DFT results

According to HSE06 hybrid DFT, K2Cd2Ge2O7 in P-31m has a calculated energy gap of 3.7 eV.
At the DFT-LDA level, trigonal MnSeTe in P3m1 shows a DOS within ~0.2 eV of EF of 0.640 states/eV per atom, a mean Fermi speed of 3.119 10⁵ m/s, an electron spin polarization in an energy window around EF of -3.02 % and a maximum local spin moment of 3.080 μ_B.
According to r2SCAN+rVV10, amorphous (Ta2O5)0.587(ZrO2)0.333(SiO2)0.079 (remark: a learned potential made the glass; this method failed its lab check; its conductivities tend to be low) has an Allen–Feldman κ at 100 K of 0.357 W/(m·K), an Allen–Feldman κ at 150 K of 0.479 W/(m·K), an Allen–Feldman κ at 200 K of 0.566 W/(m·K), an Allen–Feldman κ at 250 K of 0.631 W/(m·K), an Allen–Feldman κ at 400 K of 0.744 W/(m·K) and an Allen–Feldman κ at 500 K of 0.782 W/(m·K).
According to DFT (PBEsol), hexagonal ordered Hf0.75Ti0.25P in P-6m2 (P-6m2 configuration, 0% heteroatomic pairs) has a ΔEf of -1.3 eV atom⁻¹.
At the r2SCAN meta-GGA level, L12 TiAl3 in Pm-3m (-0.5% biaxial strain in the (001) plane) shows an atomic volume of 15 A^3/atom.
According to r2SCAN meta-GGA, orthorhombic Cu2SiSeS2 in Imm2 (T = 600 K) has a phononic part of the thermal conductivity for heat flow along the crystallographic a axis of 2.8 W/(m·K), a κL along b of 2.0 W/(m·K) and a lattice thermal conductivity κl in the c direction of 1.8 W/(m·K).
According to r2SCAN+rVV10 with HSE06 band edges, rhombohedral Bi4Se3(0001)/hexagonal CdSe(10-10) (remark: this method failed a lab check: a barrier's change between two metals on one substrate) has an electron injection barrier of 0.265 eV and a hole injection barrier of 1.19 eV.
At the r2SCAN+rVV10 level, monoclinic C14H10N2O5Zn in P2/c shows a m*h,∥c of 24 m₀ and an effective mass of holes in the b direction of 43 m₀.
According to HSE06 hybrid DFT, the Sc3Si5(11-20) contact on Si(001) (remark: an idealized interface; the same calculation in r2SCAN failed its lab check) has an electron SBH of 0.14 eV and a Schottky barrier height for holes of 1.01 eV.
At the r2SCAN+rVV10 level, orthorhombic La2Se3 in Pnma (T = 600 K) shows a phonon thermal conductivity (κph) of 1.3 W/(m·K), a lattice thermal conductivity without isotope scattering of 1.3 W/(m·K), a lattice thermal conductivity at a grain size of 100 nm of 1.1 W/(m·K), a thermal diffusivity due to phonons of 0.88 mm²/s, an isochoric heat capacity per unit volume of 1.47 MJ/(m³ K) and a heat-capacity-weighted anharmonic linewidth (% of frequency) of 2.6.
At the r2SCAN meta-GGA level, tetragonal ZnAgCaGe2 in I-4m2 shows a smallest germanium–germanium separation d_min of 2.44 Å, a shortest Ag–Ge distance of 2.61 Å, a shortest Zn–Ge distance of 2.61 Å and a shortest Ca–Ge distance of 3.25 Å.
Experiment gives Cd0.5Hg0.5O (C2/m) a volume of 15.04 Å³/atom (diffraction). At the MACE-MPA-0 (machine-learned potential) level, tetragonal ordered Cd0.5Hg0.5O in I-42d shows an atomic volume of 18 A^3/atom.
At the r2SCAN+rVV10 level, tetragonal MnKAs in P4/nmm (T = 300 K) shows a lattice thermal conductivity along the a axis within a single 100 nm grain of 5.3 W/(m·K), a phonon thermal conductivity in the b direction inside one 100 nm grain of 5.3 W/(m·K) and a lattice thermal conductivity κL of an individual 100 nm crystallite along the c axis of 1.5 W/(m·K).
At the r2SCAN meta-GGA level, tetragonal VK2PN4 in I-4 shows a calculated energy gap of 1.7 eV.
According to r2SCAN with HSE06 band edges, a Nb-for-W substitution (NbW) in monoclinic W2LaRbO8 in C2/m (4h site at (0, 0.34, 0.5)) has a zero-phonon line for electron capture in charge state 0 of 3.97 eV, a structural relaxation energy after a defect of charge 0 captures an electron of 1.19 eV, a mean phonon energy Eph for capture of an electron by the 0 charge state of 52 meV, a lower limit of the Huang-Rhys parameter for electron capture at q = 0 of 22.9, a classical NMP barrier (e⁻ capture, initial charge state 0) of 1.63 eV and a peak emission energy Eem for electron capture at charge 0 (if radiative) of 2.79 eV.
According to OFR2, monoclinic GaSbO4 in P2/c has a ΔEf of -1.7 eV atom⁻¹.
At the r2SCAN meta-GGA level, orthorhombic AlRu3Ge2 in Cmmm shows an imaginary dielectric function ε2 (interband only) at 3 eV of 16 and an imaginary dielectric function ε2 (interband only) at 5 eV of 6.9.
Measurements on RhHf (phase not stated) find a band gap of 0 eV (a metal, no gap). According to HSE03+SOC, orthorhombic RhHf in Pmma has a calculated energy gap of 0.0 eV.
According to r2SCAN+U, by a search for non-collinear orders, LiMoO2 in I41/amd has a total magnetic moment allowing for noncollinear order of 0.00 μB per formula unit.
According to r2SCAN with HSE06 band edges, MoSi2 on Si(111), with segregated Ir (remark: this method failed its lab check) has an electron injection barrier of 0.68 eV and a hole injection barrier of 0.44 eV.
According to r2SCAN meta-GGA, tetragonal SnNi2Er2 in P4/mbm has a reflectance at 450 nm of 52 %, a reflectance at 550 nm of 54 %, a reflectance at 633 nm of 57 % and a reflectance at 650 nm of 57 %.
According to HSE06 hybrid DFT, triclinic C7H8CuIN2O2 in P-1 has a calculated minimum direct band gap of 2.39 eV, a calculated band gap with SOC of 2.27 eV and a calculated lowest direct bandgap including spin-orbit interaction of 2.29 eV.
At the r2SCAN+rVV10 shifted to the HSE06 gap level, monoclinic C17H20Br2O in P21 shows an index of refraction for b-polarized light (589 nm) of 1.67, a refractive index at 589 nm at 7° to the c axis of 1.77 and a principal refractive index at 589 nm (axis close to the bc-plane normal) of 1.83.
According to r2SCAN+rVV10, tetragonal CdP2 in I4122 has a r2SCAN Boltzmann-transport lattice thermal conductivity κl along the best-conducting direction at 300 K of 7.60 W/(m·K).